Simulation summary

Within DFT (PBEsol), rock-salt TiN (Fm-3m) (+0.8% uniaxial strain along [111]) is found to have a resistivity ρ at 300 K of 14.5 μΩ cm. When unstrained TiN (face-centred cubic, Fm-3m) is measured, the resistivity is 25 μΩ cm (298 K).

Within DFT (PBEsol), Ag (-3% (001) biaxial strain) is found to have a resistivity ρ at 300 K of 1.6 μΩ cm. In the lab, unstrained Ag (Fm-3m) shows a resistivity of 1.62 μΩ cm (300 K, conductivity).

Within DFT (PBEsol), hcp Y (P63/mmc) (+1.5% biaxial strain in the (11-20) plane, other dimensions held) is found to have a resistivity ρ at 300 K of 52.9 μΩ cm. Measurements on unstrained Y (hcp, P63/mmc) find a resistivity of 59.6 μΩ cm (298 K).

Th2SbAs (R-3m) was studied in DFT (PBEsol), where its resistivity ρ at 300 K equals 26.0 μΩ cm.

Within DFT (r2SCAN), MgPt7 (No. 225) is found to have a resistivity ρ at 300 K of 11.4 μΩ cm.

Within DFT (PBEsol), TaNbMo2 (No. 10) is found to have a resistivity ρ at 300 K of 5.5 μΩ cm.

Within DFT (PBEsol), BaCu (No. 194) is found to have a resistivity ρ at 300 K of 25.8 μΩ cm.

Within DFT (PBEsol), RhCuAl2 (No. 156) is found to have a resistivity ρ at 300 K of 11.2 μΩ cm.

Within DFT (r2SCAN), Mg2HgIn (No. 123) is found to have a resistivity ρ at 300 K of 6.1 μΩ cm.

Within DFT (r2SCAN), Ta (No. 229) (+1% (001) biaxial strain, out-of-plane dimension fixed) is found to have a resistivity ρ at 300 K of 15.7 μΩ cm. Experimentally, unstrained Ta (Im-3m) has a resistivity of 12.2 μΩ cm (single crystal, 273 K, dc potential probes).

Al (Fm-3m) (+1% biaxial strain in the (110) plane) was studied in DFT (PBEsol) (remark: doubtful: the k-mesh, or the interpolation on it, may be too coarse), where its resistivity ρ at 300 K equals 2.4 μΩ cm. Experimentally, unstrained Al (Fm-3m) has a resistivity of 2.655 μΩ cm (293 K, 99.996% purity).

Within DFT (PBEsol), AcB6 (No. 221) is found to have a resistivity ρ at 300 K of 4.9 μΩ cm.

Within DFT (PBEsol), Ta2NbCN2 (No. 156) is found to have a resistivity ρ at 300 K of 18.9 μΩ cm.

Within DFT (PBEsol), TiMoGe4 (P4/mmm) is found to have a resistivity ρ at 300 K of 20.4 μΩ cm.

hexagonal TiB2 was studied in DFT (PBEsol) (remark: doubtful), where its resistivity ρ at 300 K equals 6.4 μΩ cm. When it is measured, the resistivity is 7 μΩ cm.

Within DFT (r2SCAN), La2Cu2I (No. 187) is found to have a resistivity ρ at 300 K of 88.2 μΩ cm.

YP (No. 225) was studied in DFT (PBEsol) (remark: doubtful), where its resistivity ρ at 300 K equals 18.9 μΩ cm.

B1 TiC (+2.4% (001) biaxial strain) was studied in DFT (r2SCAN), where its resistivity ρ at 300 K equals 14.6 μΩ cm. In the lab, unstrained TiC (face-centred cubic, Fm-3m) shows a resistivity of 68 μΩ cm (298 K).

epsilon-TiH2 (No. 139) (at a pressure of 7.5 GPa) was studied in DFT (r2SCAN), where its resistivity ρ at 300 K equals 18.0 μΩ cm. In the lab, TiH2 (Fm-3m) at ambient pressure shows a resistivity of 71 μΩ cm (polycrystal, 298 K, AC impedance at 10 Hz).

HfZr2C3 (No. 164) was studied in DFT (PBEsol), where its resistivity ρ at 300 K equals 15.8 μΩ cm.

Within DFT (PBEsol), TiTaAl2 (P4/mmm) is found to have a resistivity ρ at 300 K of 16.2 μΩ cm.

Within DFT (r2SCAN), LuYCd2 (No. 225) is found to have a resistivity ρ at 300 K of 23.0 μΩ cm.

MoTaCN (P3m1) was studied in DFT (PBEsol), where its resistivity ρ at 300 K equals 41.0 μΩ cm.

LaMg2As2 (No. 164) was studied in DFT (r2SCAN), where its resistivity ρ at 300 K equals 65.3 μΩ cm.

Within DFT (r2SCAN), ZrNbGa6 (No. 123) is found to have a resistivity ρ at 300 K of 16.6 μΩ cm.

Within DFT (PBEsol), Nb2InC MAX phase is found to have a resistivity ρ at 300 K of 20.9 μΩ cm.

Within DFT (r2SCAN), hexagonal WC (P-6m2) (+2.4% uniaxial strain along [0001]) is found to have a resistivity ρ at 300 K of 13.3 μΩ cm. As measured, unstrained WC (P-6m2) has a resistivity of 19.2 μΩ cm (printed as conductivity).

ZrTiC (No. 160) was studied in DFT (r2SCAN), where its resistivity ρ at 300 K equals 29.0 μΩ cm.

Within DFT (r2SCAN), RbPt4Ge3 (No. 123) is found to have a resistivity ρ at 300 K of 29.7 μΩ cm.

Within DFT (r2SCAN), CsSrAu4 (No. 191) is found to have a resistivity ρ at 300 K of 20.2 μΩ cm.

Within DFT (PBEsol), TbTl (No. 221) is found to have a resistivity ρ at 300 K of 35.0 μΩ cm.

epsilon-TaN (No. 189) was studied in DFT (PBEsol), where its resistivity ρ at 300 K equals 10.7 μΩ cm. As measured, TaN (P-62m) has a resistivity of 128 μΩ cm (ε).